DFT results

[r²SCAN shifted to the HSE06 gap] RaPr2PdO5 [P4/mbm] (remark: 4f levels left out): direct optical absorption onset E_onset at 1 μm⁻¹ = 4.12 eV, computed absorption onset relative to the band gap = 0.09 eV, direct optical absorption onset E_onset at 10 μm⁻¹ = 4.29 eV, optical absorption coefficient for vertical transitions at a wavelength of 589 nm = 0.00 per μm, ideal solar cell efficiency for a 0.5 μm thick absorber with direct absorption only = 0.0 %
[r2SCAN] AlGeLi3O5 [Pna21]: m_h* along c = 8.8 m0, hole effective mass along the a axis = 11 m0, effective mass of holes in the b direction = 46 m0
[PBEsol] BaCu2S4Sn [I222], at a pressure of 1 GPa: atomic volume = 22.5 A^3/atom
[r2SCAN] BaGe4N7Y [P63mc]: Froehlich coupling parameter of the electron polaron = 0.969, binding energy of the electron polaron = 56 meV, electron-polaron mass m_pol = 0.31 m0, ⟨ħω_LO⟩ = 57 meV
[r²SCAN+rVV10 with HSE06 band edges] P42/mnm TiO2(100) on Pm-3m BaSnO3(100): valence-band offset (TiO2 minus BaSnO3) = 0.204 eV, conduction-band offset (TiO2 minus BaSnO3) = 0.994 eV
[r2SCAN] SrPdZnGe2 [I-4m2]: shear modulus μ = 38.0 GPa, E = 98.3 GPa, Poisson's ratio ν = 0.29, density = 6.80 g/cm3, bulk modulus of elasticity = 78.5 GPa, universal anisotropy factor A_U = 0.22
[r2SCAN] FeSi2Ti2 [C2/m], (001) in-plane biaxial strain of -2%: density of electronic states g(E) within roughly 0.2 eV on either side of the Fermi level = 0.478 states/eV per atom, E_strain = 13.98 meV/atom, half-trace of the in-plane stress tensor (compression negative) = -8.073 GPa
[r²SCAN+rVV10] amorphous Zr88Y12 oxide (remark: a learned potential made the glass): κ_min (Cahill-Pohl, 300 K) = 1.1 W/mK, Cahill–Pohl κ_min in the high-temperature limit = 1.3 W/mK, longitudinal sound velocity = 6.04 km s⁻¹, shear sound velocity = 3.13 km s⁻¹
[BLYP] SeZn [R3m]: atomic volume = 25.0 A^3/atom [experiment: SeZn (F-43m): volume = 22.76 Å³/atom (diffraction)]
[optB86b-vdW] BaNi2Si2 [C2/m]: density of electronic states g(E) within roughly 0.2 eV on either side of the Fermi level = 0.382 states/eV per atom
[PBEsol] O2Pb [I41/amd], (100) in-plane biaxial strain of +2%: computed band gap = 0.00 eV [experiment: unstrained O2Pb (β, P42/mnm): optical gap = 1.7 eV]
[r²SCAN + spin-orbit coupling] Ag2BeSnTe4 [I-42m], electron carriers (remark: The undoped crystal's own electrons and holes change the coefficient by 10 μV/K or more up to 10²⁰ per cm³ at 300 K, up to 10²⁰ at 600 K and up to 10²⁰ at 900 K, and the second set's often at heavier doping and lower temperature too. Those values hang on the overlap, and on giving electrons and holes the same relaxation time. r2SCAN can close a real gap): Seebeck coefficient (1e+18 cm⁻³ doping, 900 K) = -10 μV K⁻¹, Seebeck coefficient (1e+19 cm⁻³ doping, 900 K) = -13 μV K⁻¹, Seebeck coefficient (1e+20 cm⁻³ doping, 900 K) = -44 μV K⁻¹, Seebeck coefficient (1e+21 cm⁻³ doping, 900 K) = -82 μV K⁻¹
[r²SCAN+U] Mn2Sc2O7 [Fd-3m]: pressure derivative of the highest mode frequency = 5.2 cm-1/GPa, γ_i of the highest-frequency mode = 1.50, lowest mode gamma of vibrations at 50 cm-1 or higher = 0.58, bulk modulus = 226 GPa
[r²SCAN+rVV10 with HSE06 band edges] ScNiSb(100) grown on InP(100), fit 2: valence-band offset (ScNiSb minus InP) = 1.09 eV, conduction-band offset (ScNiSb minus InP) = 0.0711 eV
[r2SCAN] CuF6Sr (10-11) [R-3m], half a plane of Sr termination above 2 F: sphere-integrated magnetic moment of the topmost copper atoms = 0.60 μ_B
[r2SCAN] BaIn5PdPt [Imm2]: total DOS at the Fermi energy calculated with SOC = 0.28 per eV per atom
[r²SCAN + spin-orbit coupling] tetradymite (Bi2STe2) [R-3m]: E_g (r2SCAN+SOC) = 0.18 eV [experiment: band gap = 0.22 eV (polycrystal, from the Seebeck coefficient against temperature)]
[r2SCAN] InTi6Zn [Pm-3]: E_f = -0.14 eV/atom
[r²SCAN+rVV10] Fd-3m LaMg2(111) on P63/mmc LaSeF(10-12) (remark: this method failed a lab check: work of separation): interface separation energy = 1.23 J/m^2
[r2SCAN] Bi2Hf3P2Ti [P3m1]: lowest ω_opt(Γ) (< 0 if imaginary) = 68.38 cm^-1
[r2SCAN] B2 ScAl [Pm-3m], dilute Te solute (remark: it replaces Al): solution energy E_sol at solute saturation = 2.48 eV, volume change = 11.4 Å³ per solute atom
[PET-OMat-S (machine-learned potential)] AlNbNiRu [I-4m2], at a pressure of 4 GPa: atomic volume = 14.0 A^3/atom
[r2SCAN] Au4La2Y3 [P21/c]: free-carrier plasma frequency = 1.85 eV, rms band velocity at the Fermi level = 1.80 ×10⁵ m/s, interconnect figure of merit ρλ = 28.3 ×10⁻¹⁶ Ω m², lowest Drude plasma frequency = 1.61 eV, maximum Drude plasma frequency = 2.16 eV, product of resistivity and electron mean free path along the most favourable axis = 21.6 ×10⁻¹⁶ Ω m²
[vdW-DF-cx] Ni4Mo3WSe16 [C2] (remark: doubtful: it includes the strain energy of another functional's geometry): E_f = -0.23 eV/atom
[PBEsol on HSE06 bands + spin-orbit coupling] wurtzite TeZn [P63mc], electron carriers: drift mobility along the a axis at 300 K = 1300 cm2/V·s, drift mobility μ_c along c at T = 300 K = 1400 cm2/V·s
[r²SCAN+rVV10] I-42d SiO2(101) on R-3m RbHoSe2(0001): closest atomic contact across the interface = 2.75 Å
[r2SCAN] Cu2MgSe4Sn [I-4]: per-atom electron population of the occupied Cu(3d) states = 9.8, mean energy of the filled copper 3d states measured from the valence band edge = -1.75 eV, per-atom electron population of the occupied Sn(5s) states = 1.3, mean energy of the filled tin 5s states measured from the valence band edge = -8.49 eV, per-atom electron population of the occupied Sn(5p) states = 2.0, per-atom electron population of the occupied Se(4p) states = 4.9
[rVV10] C2N2O [Cmce]: atomic volume = 16.9 A^3/atom
[r2SCAN] Ga2MgSe2Te2 [C2], (100) in-plane biaxial strain of -1%: lowest ω_opt(Γ) (< 0 if imaginary) = 61.33 cm^-1, mean high-frequency relative permittivity = 6.800, direction-averaged n(0) = 2.608
[r2SCAN] Rb2CdThO4 [P2/m]: VB1–VB2 splitting = 0.00 eV
[r²SCAN+rVV10] TiIr3(100) grown on cubic ZnS(100), fit 2 (remark: this method failed a lab check: work of separation): interface separation energy = 3.15 J/m^2
[r2SCAN] B2GdNa3O6 [P21/c]: hole band mass in a direction inclined at 11° to [100] = 1.5 m0, effective mass of holes in the b direction = 14 m0, m* of holes at 11° from the normal to (001) = 17 m0